Computed values

Within SCAN, antifluorite lithium selenide is found to have a lowest zone-center optical phonon frequency (negative if imaginary) of 282.6 cm^-1.
Within PBEsol, CuAu-ordered Al0.5Ga0.5N (ε_biax = -1% in the (001) plane) is found to have a lowest zone-center optical phonon frequency (negative if imaginary) of 248.6 cm^-1.
sodium hydrogen difluoride in R-3m (at a pressure of 2 GPa) was studied in LDA, where its lowest zone-center optical phonon frequency (negative if imaginary) equals 184.2 cm^-1.
Within PET-OMAD-S (machine-learned potential), Ag2CuIn in P-6m2 is found to have a lowest zone-center optical phonon frequency (negative if imaginary) of 66.38 cm^-1.
W2Ag in P-3m1 was studied in EAM (force field), where its lowest zone-center optical phonon frequency (negative if imaginary) equals 89.28 cm^-1.
Within PBEsol, SbCuS2 in P3m1 is found to have a lowest zone-center optical phonon frequency (negative if imaginary) of 55.27 cm^-1, an average κL at 300 K of 2.488 W/m-K, a κL perpendicular to c at 300 K of 2.792 W/m-K, a lattice contribution to the c-axis thermal conductivity at 300 K of 1.881 W/m-K and an orientation-averaged phonon thermal conductivity at 300 K for isotopically pure material of 2.493 W/m-K. As measured, SbCuS2 (Pnma) has a thermal conductivity of 1.5 W/(m K) (300 K).
NaZnGe in P4/nmm was studied in r2SCAN, where its lowest zone-center optical phonon frequency (negative if imaginary) equals 90.07 cm^-1.
TaAl in P-3m1 was studied in EAM (force field), where its lowest zone-center optical phonon frequency (negative if imaginary) equals -37.17 cm^-1.
Within r2SCAN, alpha-titanium in P63/mmc (at a pressure of 9 GPa) is found to have a lowest zone-center optical phonon frequency (negative if imaginary) of 146.7 cm^-1.
ordered Sc0.5In0.5N in R-3m was studied in PBEsol, where its lowest zone-center optical phonon frequency (negative if imaginary) equals 133.2 cm^-1, its mean electronic dielectric constant ε∞ equals 9.088, its directionally averaged long-wavelength refractive index equals 3.015 and its optical anisotropy Δn (ne − no) equals -0.087.
Within PBEsol, NaCl-type hafnium carbide (uniaxial strain ∥ [001]: +3%, transverse dimensions constant) is found to have a lowest zone-center optical phonon frequency (negative if imaginary) of 367.1 cm^-1, an ab-plane electron-phonon resistivity at 300 K of 14.72 micro-ohm cm, a phonon-limited resistivity along the c axis at 300 K of 17.21 micro-ohm cm, a total EPC strength λ of 0.198 and an electron MFP at 300 K of 20.50 nm. In experiments on unstrained HfC (cubic (A1), Fm-3m), the resistivity is 37 μΩ cm.
delafossite LaCuO2 in R-3m was studied in PBEsol, where its lowest zone-center optical phonon frequency (negative if imaginary) equals 112.8 cm^-1, its average κL at 300 K equals 14.48 W/m-K, its κL perpendicular to c at 300 K equals 12.82 W/m-K, its lattice contribution to the c-axis thermal conductivity at 300 K equals 17.80 W/m-K and its orientation-averaged phonon thermal conductivity at 300 K for isotopically pure material equals 14.55 W/m-K.
B1 scandium arsenide (ε_biax = +2.4% in the (001) plane) was studied in PBE, where its lowest zone-center optical phonon frequency (negative if imaginary) equals 196.6 cm^-1.
Within PBEsol, L10 PdHg is found to have a lowest zone-center optical phonon frequency (negative if imaginary) of 125.7 cm^-1.
LiScS2 in R-3m was studied in PBEsol, where its lowest zone-center optical phonon frequency (negative if imaginary) equals 199.4 cm^-1, its average κL at 300 K equals 5.875 W/m-K, its κL perpendicular to c at 300 K equals 7.602 W/m-K, its lattice contribution to the c-axis thermal conductivity at 300 K equals 2.422 W/m-K and its orientation-averaged phonon thermal conductivity at 300 K for isotopically pure material equals 5.912 W/m-K.
orthorhombic chromium monoboride (uniaxial strain ε = -2% along [010]) was studied in PBEsol, where its lowest zone-center optical phonon frequency (negative if imaginary) equals 292.3 cm^-1.
Within PBE, MgCdZn4O6 in Cm is found to have a lowest zone-center optical phonon frequency (negative if imaginary) of 86.39 cm^-1.
Within PBEsol, Ta2WIr in P4/mmm is found to have a lowest zone-center optical phonon frequency (negative if imaginary) of 110.0 cm^-1.
BaMg4 in I4/mmm was studied in PBEsol, where its lowest zone-center optical phonon frequency (negative if imaginary) equals 82.95 cm^-1, its ab-plane electron-phonon resistivity at 300 K equals 23.12 micro-ohm cm, its phonon-limited resistivity along the c axis at 300 K equals 30.98 micro-ohm cm, its total EPC strength λ equals 0.531 and its electron MFP at 300 K equals 5.619 nm.
copper indium sulfide in R-3m was studied in PBE, where its lowest zone-center optical phonon frequency (negative if imaginary) equals 73.69 cm^-1.
InBNSb in R3m was studied in r2SCAN, where its lowest zone-center optical phonon frequency (negative if imaginary) equals 84.48 cm^-1.
Within PBE, Li3Cu in Pm-3m is found to have a lowest zone-center optical phonon frequency (negative if imaginary) of 184.3 cm^-1.
Within LDA, NiSi2 in Fm-3m (at 2 GPa) is found to have a lowest zone-center optical phonon frequency (negative if imaginary) of 321.0 cm^-1.
CsCl-type MgY (uniaxial strain ε = +0.8% along [110]) was studied in PBEsol, where its lowest zone-center optical phonon frequency (negative if imaginary) equals 225.6 cm^-1, its total EPC strength λ equals 0.514 and its electron MFP at 300 K equals 2.686 nm.
Within LDA, wurtzite BP in P63mc (at 1.5 GPa) is found to have a lowest zone-center optical phonon frequency (negative if imaginary) of 212.8 cm^-1.
carbon in Fd-3m (uniaxial strain ∥ [001]: +1.6%, transverse dimensions constant) was studied in PET-OMAD-S (machine-learned potential), where its lowest zone-center optical phonon frequency (negative if imaginary) equals 1253 cm^-1.
TiSiC2 in R3m was studied in MACE-MPA-0 (machine-learned potential), where its lowest zone-center optical phonon frequency (negative if imaginary) equals 137.1 cm^-1.
Nb3W3Al2 in R32 was studied in r2SCAN, where its lowest zone-center optical phonon frequency (negative if imaginary) equals 58.64 cm^-1.
NiCuAl2 in P4/mmm was studied in PBEsol, where its lowest zone-center optical phonon frequency (negative if imaginary) equals 152.5 cm^-1.
Within PBEsol, cubic ZIS in Fd-3m is found to have a lowest zone-center optical phonon frequency (negative if imaginary) of 47.95 cm^-1, an average κL at 300 K of 6.277 W/m-K and an orientation-averaged phonon thermal conductivity at 300 K for isotopically pure material of 6.304 W/m-K.
Within PBEsol, AuLi in P63/mmc (at the lattice parameters of AuSn) is found to have a lowest zone-center optical phonon frequency (negative if imaginary) of 66.23 cm^-1.
Within PET-OMAD-S (machine-learned potential), Ti2WAl5 in P4/mmm is found to have a lowest zone-center optical phonon frequency (negative if imaginary) of 124.4 cm^-1.